{"compound": "YAu2 intermetallic", "space_group": "I4/mmm", "system": "point defect Cd_Au, on 1 of 18 sublattice sites", "method": "r2SCAN+D3(BJ)+SOC", "remark": "doubtful: it includes the strain energy of another functional's geometry", "substitution energy [eV]": 0.83}
{"compound": "Rh3Cu5 intermetallic", "space_group": "R-3m", "method": "r2SCAN meta-GGA", "colour CIELAB (L*)": 87, "colour CIELAB (a*)": -1, "colour CIELAB (b*)": 4, "colour CIELAB (C*)": 4}
{"compound": "Eu2Co(SO4)2(TeO3)2", "space_group": "P-1", "method": "r2SCAN meta-GGA", "sizes of spin moments (with spin-orbit coupling, Eu) [μB]": 6.33, "net spin moment (with spin-orbit coupling) [μB per formula unit]": 12.95}
{"compound": "ScGe2SbSe5", "space_group": "Cm", "method": "DFT-LDA", "remark": "doubtful: it includes the strain energy of another functional's geometry", "formation energy [eV/atom]": -0.59}
{"compound": "Cu2CdGeTe2Se2", "space_group": "C2", "system": "p-type conduction", "method": "r2SCAN + spin-orbit coupling", "remark": "The undoped crystal's own electrons and holes change the coefficient by 10 μV/K or more up to 10¹⁸ per cm³ at 300 K, up to 10¹⁹ at 600 K and up to 10²⁰ at 900 K, and the second set's often at heavier doping and lower temperature too. Those values, of which some even have their sign reversed, hang on the gap, and on giving electrons and holes the same relaxation time. r2SCAN usually makes a gap too narrow. HSE06 gives these bands a gap of 0.69 eV", "highest power factor over relaxation time (with a coefficient of at least 100 microvolt per K, 300 K) [×10¹⁰ W/(m K² s)]": 5.2, "highest power factor over relaxation time (with a coefficient of at least 100 microvolt per K, 600 K) [×10¹⁰ W/(m K² s)]": 27}
{"compound": "PaBr3Cl", "space_group": "Cmcm", "method": "r2SCAN+rVV10", "magnetic moment [μB/atom]": 0.00}
{"compound": "Mo6S7Br", "space_group": "P1", "system": "middle pair", "method": "DFT (PBEsol)", "calculated widest gap near the Fermi level [eV]": 0.450, "calculated gap between filled and empty levels [eV]": 0.000}
{"compound": "Li2AgBiCl6 (lithium silver bismuth chloride)", "space_group": "R3", "method": "r2SCAN meta-GGA", "nearest neighbours (Li–Cl) [Å]": 2.47, "nearest neighbours (Ag–Cl) [Å]": 2.67, "nearest neighbours (Bi–Cl) [Å]": 2.71}
{"compound": "ScRhF6", "space_group": "R-3", "system": "electrons", "method": "r2SCAN + spin-orbit coupling", "highest power factor over relaxation time (300 K) [×10¹⁰ W/(m K² s)]": 36, "highest power factor over relaxation time (600 K) [×10¹⁰ W/(m K² s)]": 55, "highest power factor over relaxation time (900 K) [×10¹⁰ W/(m K² s)]": 60}
{"compound": "Ti2Pd9Au intermetallic", "space_group": "P4/mmm", "method": "r2SCAN meta-GGA", "unscreened plasma energy of free electrons [eV]": 3.86, "least unscreened plasma energy over polarisations [eV]": 2.50, "lowest plasmon [eV]": 8.54, "plasmonic quality −ε1/ε2 at 633 nm": 0.11, "sunlight absorbed by an opaque piece [%]": 36, "daylight through a 10 nm film [%]": 12}
{"compound": "non-crystalline IGTO (In:Ga:Sn = 52:36:12)", "method": "r2SCAN with HSE06's shift", "remark": "a learned potential made the glass", "refractive index at 633 nm": 2.039}
{"compound": "TiNb6Mo2 intermetallic", "space_group": "C2/m", "method": "r2SCAN meta-GGA", "interband ε2 (3 eV)": 19, "interband ε2 (5 eV)": 18}
{"compound": "RuRh3Ga4 intermetallic", "space_group": "P4/mmm", "method": "r2SCAN meta-GGA", "permittivity at 633 nm (ε1)": 4.9, "permittivity at 633 nm (ε2)": 16}
{"compound": "Mg2HgZnS4 (magnesium mercury zinc sulfide)", "space_group": "I-42m", "method": "r2SCAN meta-GGA", "bulk modulus [GPa]": 63}
{"compound": "MgPSeS2", "space_group": "C2/m", "method": "r2SCAN+rVV10", "energy above hull [meV/atom]": 5, "cohesive energy [eV/atom]": 3.69, "density [g/cm³]": 2.98}
{"compound": "La3CuO2S3", "space_group": "Pnma", "system": "point defect N_S, Wyckoff 4c, x = 0.09, y = 0.25, z = 0.43, in the chemical potential limit that most favors the defect", "method": "r2SCAN with HSE06 band edges", "formation energy with Fermi level in mid gap [eV]": 2.32}
{"compound": "Au4Sn5Bi intermetallic", "space_group": "Immm", "method": "r2SCAN meta-GGA", "mean Bader charge (Au) [e]": -0.88, "mean Bader charge (Sn) [e]": 0.62, "mean Bader charge (Bi) [e]": 0.40}
{"compound": "rhombohedral trinickel carbide", "method": "PBEsol+DMFT at 600 K with a fixed double counting, paramagnetic", "paramagnet's gap by DMFT [eV]": 0.0, "mass enhancement by DMFT": 1.36, "electronic heat capacity coefficient γ by DMFT, per formula unit [mJ/(mol K²)]": 8.1, "largest instantaneous local moment along one axis by DMFT [μB]": 1.05, "paramagnet's largest lasting local moment along one axis by DMFT [μB]": 0.07}
{"compound": "TaNb2Te4Se2", "space_group": "P3m1", "method": "r2SCAN+rVV10", "band centre from the Fermi level (filled shells, Te 5p) [eV]": -2.67, "electrons per atom (filled shells, Se 4p)": 4.4, "band centre from the Fermi level (filled shells, Se 4p) [eV]": -3.26}
{"compound": "MgCdS2 (magnesium cadmium sulfide)", "space_group": "I-42d", "method": "DFT (PBEsol)", "hole mass (harmonic mean over directions) [m_e]": 0.501}
{"compound": "elemental ruthenium", "method": "r2SCAN0", "isotropic shear modulus [GPa]": 246, "isotropic Young's modulus [GPa]": 609, "isotropic Poisson's ratio": 0.238, "elastic constant C11 [GPa]": 700, "elastic constant C12 [GPa]": 223, "elastic constant C13 [GPa]": 214, "measured": "shear modulus 172 GPa, Young's modulus 414 GPa (annealed), Poisson's ratio 0.25 (hcp, 298 K, annealed), C11 563 GPa (hexagonal, single crystal, 298 K), C12 188 GPa, C13 167.4 GPa (hexagonal, single crystal, 293 K, ultrasonic)"}
{"compound": "SrInSnBi intermetallic", "space_group": "Pmmm", "method": "r2SCAN+rVV10", "interband ε2 (3 eV)": 6.9, "interband ε2 (5 eV)": 4.9}
{"compound": "ZrMnRu2 intermetallic", "space_group": "P4/mmm", "method": "r2SCAN meta-GGA", "field gradient Vzz (Zr) [×10²¹ V/m²]": 1.13, "field gradient's asymmetry (Zr)": 0.00, "quadrupole coupling size (Zr) [MHz]": 4.79, "highest NQR line (Zr) [MHz]": 1.44, "field gradient Vzz (Mn) [×10²¹ V/m²]": -0.10, "field gradient's asymmetry (Mn)": 0.00}
{"compound": "OsSi(100) (P213)/RuSi(100) (P213) junction", "method": "r2SCAN+rVV10", "work of separation [J/m²]": 5.36, "shortest distance across [Å]": 2.37, "interface dipole [eV]": 0.214}
{"compound": "W2Rh", "space_group": "Fd-3m", "method": "HSE06 hybrid DFT", "lowest optical phonon at the zone centre (negative if imaginary) [cm⁻¹]": 53.87}
{"compound": "Ga4SnSb2Te", "space_group": "I-42m", "method": "r2SCAN+rVV10", "volume [Å³/atom]": 28.9}
{"compound": "TlNi2IrO6 (thallium nickel iridium oxide)", "space_group": "R3", "method": "r2SCAN+U", "mean Bader charge (Tl) [e]": 1.55, "mean Bader charge (Ni) [e]": 1.35, "mean Bader charge (Ir) [e]": 2.02, "mean Bader charge (O) [e]": -1.05}
{"compound": "CoSn4", "space_group": "Ccce", "method": "r2SCAN meta-GGA", "states at the Fermi level per eV per atom of its element (Co 3d)": 0.61, "states at the Fermi level per eV per atom of its element (Sn 5s)": 0.074, "states at the Fermi level per eV per atom of its element (Sn 5p)": 0.24}
{"compound": "K2SrBe2F8 (potassium strontium beryllium fluoride)", "space_group": "R-3m", "system": "p-type conduction", "method": "HSE06 + spin-orbit coupling", "remark": "The holes are so heavy that they may hop rather than move in bands, which the calculation assumes", "highest power factor over relaxation time (300 K) [×10¹⁰ W/(m K² s)]": 7.7, "highest power factor over relaxation time (600 K) [×10¹⁰ W/(m K² s)]": 8.6, "highest power factor over relaxation time (900 K) [×10¹⁰ W/(m K² s)]": 9.3}
{"compound": "HfNbIr2 intermetallic", "space_group": "P4/mmm", "method": "r2SCAN meta-GGA", "resistivity times mean free path along worst axis [×10⁻¹⁶ Ω m²]": 9.20}
{"compound": "polar orthorhombic hafnium(IV) oxide", "space_group": "Pca21", "system": "Si_Hf–V_Hf center", "method": "HSE06 hybrid DFT", "remark": "the host may rearrange around Si_Hf–v_Hf(0); v_Hf(0) can rearrange into a lower defect; the host may rearrange around v_Hf(0); v_Hf can rearrange into a lower defect", "binding energy (positive if they attract) (Fermi level at the host's own trapped hole's level) [eV]": 0.61, "binding energy (positive if they attract) (between neutral defects) [eV]": 1.28}
{"compound": "MgNiO2 (magnesium nickel oxide)", "space_group": "I41/amd", "system": "(101)-oriented surface, terminated by NiO over MgO", "method": "r2SCAN+U", "empty surface states below conduction bottom [eV]": 0.78, "tensile surface stress averaged over directions [N/m]": 1.6}